Simulation summary

crystal; symmetry; system; experiment; method; result
RbVTcO₅; C2/c; -; -; r2SCAN+U; "ρ_calc 4.60 g/cm³; energy relative to the most stable decomposition products 55 meV/atom"
NaNCO; R3m; +1.2% (0001) biaxial strain; "unstrained NaNCO (F5_1 type, R3m): density = 1.937 g/cm³; unstrained NaNCO (R3m): a = 3.576, c = 15.1 Å"; r2SCAN meta-GGA; "lattice parameter a 3.604 Å; cell parameter along the c axis 14.99 Å; ρ_calc 1.921 g/cm³; mean nearest-neighbour (NN) spacing 1.506 Å; shortest N–X distance (X in the first shell) 1.187 Å; longest N–X distance (X = first-shell neighbor) 1.187 Å"
cristobalite-like GeSe2; I-42d; -; "GeSe2 (P21/c): band gap = 2.5 eV (crystalline); GeSe2 (amorphous): density = 4.22 g/cm³"; HSEsol; "calculated E_g^dir 2.77 eV; ρ_calc 4.72 g/cm³; energy relative to the most stable decomposition products 10 meV/atom"
Li₂CaSi₃; P2/c; -; -; r2SCAN, from the optical spectrum; free-carrier plasma frequency ω_p 2.35 eV
L12 TiIr3; Pm-3m; -; volume = 14.21 Å³/atom (diffraction); GGA-PBEsol; volume 14.1 Å^3/atom
Li₅Mg₂In₂Al; R3̄m; -; -; GGA-PBEsol; volume 17.8 Å^3/atom
KBe₂F₅; P321; -; -; r2SCAN+rVV10; "lowest optical phonon frequency 37 cm-1; maximum zone-center phonon frequency with LO-TO splitting 1058 cm-1; total hyperbolic bandwidth 384 cm-1; lowest polar phonon frequency 93 cm-1"
InAlP₂; P4̄m2; -; Al0.5In0.5P (alloy, F-43m): smallest direct gap = 2.69 eV (film, 5 K); B3PW91; calculated minimum direct energy gap 2.953 eV
BaSr2; P-3m1; -; -; r2SCAN meta-GGA; "ρ_calc 2.90 g/cm³; cohesive energy per atom 1.86 eV atom⁻¹"
ScAlN2; C2/m; -; -; HSE06 hybrid DFT; calculated energy band gap 2.74 eV
Li8SnSi; R-3m; -; -; r2SCAN meta-GGA; net magnetization 0.00 μB/atom
Eu₃Ge₄; Immm; -; -; GGA-PBE; "maximum magnetic moment on an individual atom 6.77 μ_B; saturation magnetic polarisation J_s 0.50 T; spin polarization ratio at the Fermi energy (absolute value) 16 %; energetic preference for ferromagnetism over the lowest-lying alternative ordering -6 meV per magnetic atom"